DFT results

compound  space group  case  experimental value  method  volume per atom [Å3/atom]
Ti5Mo3  Pmm2  -  -  DFT (r2SCAN)  16
Ga5TiO4  P63/mmc  -  -  DFT (r2SCAN)  13
Au3Ge2Sb2  P-1  -  -  DFT (r2SCAN)  22
epsilon-TaN  P-62m  -  volume 11.34 Å³/atom (diffraction)  DFT (r2SCAN)  11
VWIrPt  Pmmm  -  -  DFT (r2SCAN)  14
P2S  P21/m  -  -  BEEF-vdW  22
Fr2KMn2F7  I4/mmm  -  -  r2SCAN+U  18
SrCa2Te3  C2/c  -  -  MACE-MPA-0 (machine-learned potential)  35
ordered Ba1.5Sr0.5AuO2Cl  Cm  -  -  DFT (r2SCAN)  25
diamond-cubic Ge  -  -  volume 22.64 Å³/atom (298 K, diffraction)  RPBE  25
SrMg2Pd  Cmcm  -  -  DFT (r2SCAN)  25
ThSnTe3  P2_1/m  -  -  SCAN  34
BaCuGe3  Fmm2  -  -  DFT (LDA)  20
TlNi2SbO6  R3  -  -  r2SCAN+U  11
ScPtAl  Cmcm  -  -  BEEF-vdW  18
Lu2Pt3PdGa2  P3m1  -  -  DFT-PBEsol  18
MgCu2SiS4  Pmn2_1  -  volume 18.83 Å³/atom (293 K, diffraction)  hybrid DFT (HSE06)  19
C16H20O  P-1  -  -  r2SCAN+rVV10  8
KLaTi2O6  C2/m  +2% [010] uniaxial strain  -  MACE-MPA-0 (machine-learned potential)  17
wurtzite ZnSe  -  under biaxial strain of -3% in the (10-10) plane  unstrained ZnSe (P63mc): volume 22.39 Å³/atom (diffraction)  WC  22
ErMg3Ni8  R3m  -  -  DFT (r2SCAN)  13
ZrTi2PdSi4  Pm  +0.8% biaxial strain in the (010) plane  -  DFT-PBEsol  15
Sr2BN2I  R-3m  -  Sr2BN2I (P21/m): volume 23.97 Å³/atom (diffraction)  DFT (r2SCAN)  23
CuTiSn2S5  Cmc2_1  -  -  r2SCAN+rVV10  20